compound	symmetry	case	functional	remark	result	measured
AlAsO3	#14	-	r²SCAN+rVV10	-	shear modulus μ 27 GPa; Young's modulus E 61 GPa	-
zincblende AsGa	-	-1.2% (001) biaxial strain	PET-MAD-S 1.6 (machine-learned potential)	-	elastic strain energy 2.313 meV atom⁻¹; average in-plane stress (tensile positive) -1.336 GPa	-
platinum uranium oxide (PtUO4)	#12	temperature: 600, doping: 20	scattering in proportion to the density of states in r²SCAN with spin-orbit coupling	-	thermoelectric power for 10²⁰ electrons/cm³ at 600 K assuming a relaxation time inversely proportional to the density of states -364 uV/K; p-type Seebeck coefficient S (10²⁰ cm⁻³, 600 K, DOS-proportional scattering) 238 uV/K	-
CuPt-ordered GaInP2	-	-	a calculation of effective masses (r²SCAN on HSE06's structure, without spin-orbit coupling)	-	minimum eigenvalue of the hole effective-mass tensor 0.30 m0; mh* along the heaviest direction 1.19 m0; energy separation to the next band at the valence band maximum 0.00 eV; closest approach in energy of the next band to the lowest conduction band in the vicinity of the CBM 0.99 eV; minimum splitting between the top two valence bands near the VBM 0.00 eV; mean m* of the heavier charge carrier (r²SCAN) 0.41 m0	-
tin chloride (SnCl2)	#38	-	optB86b-vdW	-	calculated density 4.11 g/cm³	SnCl2 (orthorhombic, Pnma): density = 3.9 g/cm³
BO4Ta	#141	temperature: 300, grain: 20	Boltzmann equation in r²SCAN	-	Tr(κL)/3 at room temperature from DFT (r2SCAN) and the Boltzmann transport equation 46.10 W/(m K); lattice thermal conductivity κL at room temperature with 20 nm grains (r2SCAN) 9.1 W/(m K)	-
niobium nickel antimonide (Nb2Ni3Sb3)	#44	-	r2SCAN	-	calculated Eg 0.00 eV	-
zincblende HgTe	-	under an applied pressure of 8 GPa	PBE+D3(BJ)	-	cell volume per atom 31.0 Å3/atom	HgTe (F-43m) at ambient pressure: volume = 33.50 Å³/atom (diffraction)
D022 Al3Ti	#139	-	PBEsol	-	C13 48.48 GPa; C33 227.2 GPa; C44 97.87 GPa; polarization-averaged intraband plasma energy 4.245 eV; Drude ħω_p (ab-plane component) 4.372 eV; intraband plasma energy for polarisation parallel to the c axis 3.980 eV	C13 = 45.5 GPa (tetragonal, single crystal), C33 = 217.5 GPa (tetragonal, single crystal), C44 = 92 GPa (tetragonal, single crystal)
strontium nickel manganese oxide (SrNiMnO4)	#11	-	r2SCAN	-	formation energy from the elements -2.16 eV per atom	-
calcium mercury chloride (CaHgCl4)	#2	-	HSE06	-	calculated Eg 3.84 eV	-
PdO2	Pnnm	(110) surface	r2SCAN	-	surface energy σ 1.23 J m⁻²	-
Zn2PN3	Cmc21	-	r2SCAN	-	calculated density 5.40 g/cm³; E_compound − E_competing phases -202 meV atom⁻¹; E_coh per atom 4.00 eV per atom	-
ZrSb	Cmcm	-	r2SCAN	the magnetic order is undecided	magnetic moment 0.06 Bohr magnetons per atom	-
barium lanthanum nickel oxide (BaLaNiO4)	#107	-	r²SCAN+U	the magnetic order is undecided	largest local moment 1.25 μB; μ_0M_s 0.12 T; absolute spin polarisation at the Fermi level 100 %; magnetic energy difference ΔE = E_other − EFM (lowest-energy other order) 0.0 meV per magnetic atom	-
V3ReOs	R3m	-	r2SCAN	-	magnetic moment 0.00 Bohr magnetons per atom	-